Th(CO3)2 (C2/c) by r2SCAN meta-GGA => conduction-band effective mass along b 6.0 m_0, CB effective mass me* at 8° from the a* direction 7.2 m_0, electron effective mass in a direction tilted 8 degrees from the c axis 12 m_0
YCu3Si2 (C2/m) by r2SCAN meta-GGA => Vzz(Y) 0.54 ×10²¹ V/m², electric field gradient asymmetry η at the yttrium nucleus 0.13
Ge2As2Se5 (P-3m1) by HSE06+SOC => σaa/τ at zero doping and T = 600 K 0.025 ×10¹⁸ per Ω m s, σaa/τ at zero doping and T = 900 K 0.37 ×10¹⁸ per Ω m s, ratio of c-axis electrical conductivity to relaxation time at 600 K without doping 0.0055 ×10¹⁸ per Ω m s, ratio of c-axis electrical conductivity to relaxation time at 900 K without doping 0.12 ×10¹⁸ per Ω m s
Nd6IrO12 (R-3) by r2SCAN meta-GGA => ω_max(Γ) without LO-TO splitting 678 cm^-1
phosgenite-type lead bromocarbonate by r2SCAN meta-GGA => convex hull distance ΔE_hull 0.0 meV atom⁻¹, E_coh 4.40 eV atom⁻¹, D_calc 6.57 g/cc, SOC-corrected formation energy -1.268 eV atom⁻¹; vs lab value: Pb2(CO3)Br2 (phase not stated): density 6.55 g/cm³ (single crystal, 288 K, synthetic tetragonal crystals, specific gravity)
B2AsBi (R3m), in the B2AsSb lattice by HSE06 hybrid DFT => computed electronic band gap 0.6 eV
TlFeO3 (R3c) by r²SCAN+U => shear modulus of elasticity 68 GPa, E 179 GPa
I-phase copper(I) tetrathiomolybdate, T = 300 K by r²SCAN+rVV10 => median phonon mean free path for heat conduction 39 nm, median phonon group velocity (heat-carrying modes) 2.4 km/s, median lifetime of heat-carrying phonons 15 ps
TiV2N3 (P-3m1), (01-11) face by r2SCAN meta-GGA => vacuum work function 3.2 eV
SrSn2As2 (R-3m), free carriers (electrons) by r²SCAN+SOC (remark: The undoped crystal's own electrons and holes change the coefficient by 10 μV/K or more up to 10¹⁹ per cm³ at 300 K, up to 10²⁰ at 600 K and up to 10²⁰ at 900 K, and the second set's often at heavier doping and lower temperature too. Those values hang on the gap, and on giving electrons and holes the same relaxation time. r2SCAN usually makes a gap too narrow. HSE06 gives these bands a gap of 0.03 eV) => Seebeck coefficient at room temperature and a carrier concentration of 1e+18 cm⁻³ -134 uV/K, Seebeck coefficient at room temperature and a carrier concentration of 1e+19 cm⁻³ -250 uV/K, Seebeck coefficient at room temperature and a carrier concentration of 1e+20 cm⁻³ -152 uV/K, Seebeck coefficient at room temperature and a carrier concentration of 1e+21 cm⁻³ -35 uV/K
ordered crystalline IGZO, antimony diffusing interstitially, q=+3 by HSE06 hybrid DFT (remark: In r2SCAN a form with the displaced host atom further from the guest, or the host further rearranged, lies up to 0.3 eV below the lowest compact form) => energy barrier for migration along [0 1 0] 1.50 eV
MnGeO2 (Cmc21), (010) plane strained biaxially by -1% by SCAN+rVV10 => net spin moment 0.0 μB per atom
RbLaPd2H6 (C2/c) by r2SCAN meta-GGA => average electron effective mass 1.40 m_0
LaCuHf2N4 (Cmcm) by r2SCAN meta-GGA => convex hull distance ΔE_hull 38 meV atom⁻¹, E_coh 6.48 eV atom⁻¹, D_calc 10.08 g/cc, SOC-corrected formation energy -1.509 eV atom⁻¹
AlIrCl6 (C2) by r²SCAN+rVV10 => minimum aluminum–chlorine bond distance d_min 2.33 angstrom, minimum iridium–chlorine bond distance d_min 2.35 angstrom
InIr2O6 (P21/m) by r²SCAN, by a search for non-collinear orders => net moment μ_net with unconstrained spin directions 0.00 μB per formula unit
Sn(100) on Ta3N5(110) (pseudobrookite structure) by r²SCAN+rVV10 with HSE06 band edges => electron barrier height 0.26 eV
Sr3UZr2N6 (C2/m) by r2SCAN meta-GGA (remark: without LO-TO splitting) => top zone-centre optical mode 555 cm^-1
Sc3HfAg4 (P4/mmm) by HSE03+SOC => computed electronic band gap 0.0 eV
CsLi2Ca2Br7 (I4/mmm) by HSE06 hybrid DFT => computed electronic band gap 5.8 eV
RbPbIn2Br5 (Cmc21) by r²SCAN+rVV10 => mean Bader effective charge QB of Rb 0.85 e, mean Bader effective charge QB of Pb 1.19 e, mean Bader effective charge QB of In 0.72 e, mean Bader effective charge QB of Br -0.70 e
BaMo3Te3 (P63/m) by r²SCAN+rVV10 => imaginary part of the interband dielectric function at 0.5 eV 10, imaginary part of the interband dielectric function at 0.75 eV 5.6, imaginary part of the interband dielectric function at 1 eV 4.5, imaginary part of the interband dielectric function at 1.25 eV 2.7, imaginary part of the interband dielectric function at 1.5 eV 4.1, imaginary part of the interband dielectric function at 2 eV 8.1
MgNb2O6 (C2/m) by r2SCAN meta-GGA => electron effective mass mn* (density of states) 6.5 m_0, effective conduction band density of states (300 K) 4.2e+20 cm^-3, energy distance from the lowest conduction band to the next 0.23 eV, effective hole mass 2.8 m_0, effective hole mass for density of states calculations 7.6 m_0, Nv at room temperature 5.3e+20 cm^-3
γ-BaAlF5 (P21) by r2SCAN meta-GGA (remark: signs depend on the cell's orientation) => piezoelectric constant e14 0.10 C/m², piezoelectric constant e16 -0.45 C/m², piezoelectric constant e21 -0.15 C/m², piezoelectric constant e22 0.69 C/m², piezoelectric constant e23 0.27 C/m², piezoelectric constant e25 0.09 C/m²
B2 strontium sulfide by r2SCAN meta-GGA => bulk modulus K 56 GPa; vs lab value: SrS (Fm-3m): bulk modulus 58 GPa (powder)
Sb2(SO4)3 (antimony sulfate) (P21/c), Zr_Sb center, 4e site at (0.12, 0.2, 0.44), most favorable growth conditions for the defect by r²SCAN with HSE06 band edges => defect formation energy ΔHD,q (q = +1, EF = EV) -1.50 eV, defect formation energy ΔHD,q (q = 0, EF = EV) 2.66 eV, defect formation energy ΔHD,q (q = -1, EF = EV) 7.32 eV
C16H13BrN2O2 (P-1) by r²SCAN+rVV10 => computed electronic band gap 4.0 eV
Li2SnSe3 (Cc) by strained cells' levels (r²SCAN, without spin-orbit coupling) => conduction-band deformation potential 2.0 eV
MgCd2Te3 (Cc), H_i center by r²SCAN+rVV10 with HSE06 band edges => transition level ε(+1/-1) measured from the VBM 1.09 eV, transition level ε(+1/-1) measured down from the CBM 1.06 eV
Y4Ni10Ga21 (C2/m) by r2SCAN meta-GGA => cell volume per atom 15 Å3/atom
SrLaIn4 (Imm2) by r2SCAN meta-GGA => n(In 5p) per atom summed over filled states 2.2, centroid of the occupied In 5p PDOS (EF = 0) -2.49 eV
Cd3Zn2S2Te3 (Imm2) by PET-OMAD-S (machine-learned potential) => ΔEf -0.5 eV atom⁻¹